Calculated properties

thortveitite-type cadmium pyroarsenate by r2SCAN => volume 13.8 Å³/atom; vs lab value: volume 13.55 Å³/atom (293 K, diffraction)
ScC₂ (No. 191) by PBEsol => bulk modulus 260 GPa
vanadium(III) oxyfluoride (No. 14) by r2SCAN => volume 10.1 Å³/atom
Fe5B2 (C2/c) by PBE => density 7.41 g/cm³, energy above competing phases 36 meV/atom, cohesive energy 5.53 eV/atom, states at Fermi level 0.63 per eV per atom
K₃NbWO₇ (No. 36) by r2SCAN => density 4.93 g/cm³, energy above competing phases 36 meV/atom, cohesive energy 5.58 eV/atom
NiAl2 (P-3m1) by PBE => density of states within about 0.2 eV of the Fermi level 0.392 states/eV per atom, mean Fermi velocity 6.235 10⁵ m/s
Ni₂Mn₃V₃O₁₂ (No. 1) by r2SCAN+rVV10 => density 5.34 g/cm³, energy above competing phases 38 meV/atom, cohesive energy 5.64 eV/atom
Ta₂V₃Ga (No. 63) by r2SCAN => net moment 0.00 μB/atom
blue gold (AuIn₂), uniaxially strained by +1% along [001] by PBE+D3(BJ) => computed band gap 0.00 eV; vs lab value: unstrained AuIn2 (Fm-3m): band gap 0 eV (a metal, no gap)
ZrVF6 (Imma) by r2SCAN+U (remark: the magnetic order is undecided) => net moment 0.00 μB/atom
rhombohedral perovskite PrNiO₃ by r2SCAN => energy of formation -2.44 eV/atom
In₃GaSe₃S (No. 6), two-dimensional (2D) nanosheet, 1 ML by SevenNet-l3i5+D3(BJ) (machine-learned potential) => cleavage energy 0.28 J/m2
CsPa₂As₃ (No. 164) by PBE => net moment 0.00 μB/atom
zinc selenite (No. 62) by HSE06 => electronic permittivity 3.86, lowest optical vibration at Γ 81 cm⁻¹, highest vibration at Γ, with the longitudinal shift 839 cm⁻¹
cerium dioxide (No. 141), neutral Ce monovacancy, periodic cell with 30 atoms by LDA (remark: doubtful: the moment doesn't fit the electron count, so bands are partly filled on this k-mesh) => net spin moment of the cell 1.096 μB, largest spin moment on one atom 0.097 μB
ZnGa₂As₃H₃Se (No. 36) by r2SCAN => least direct gap in r2SCAN, from whose bands the model starts 1.59 eV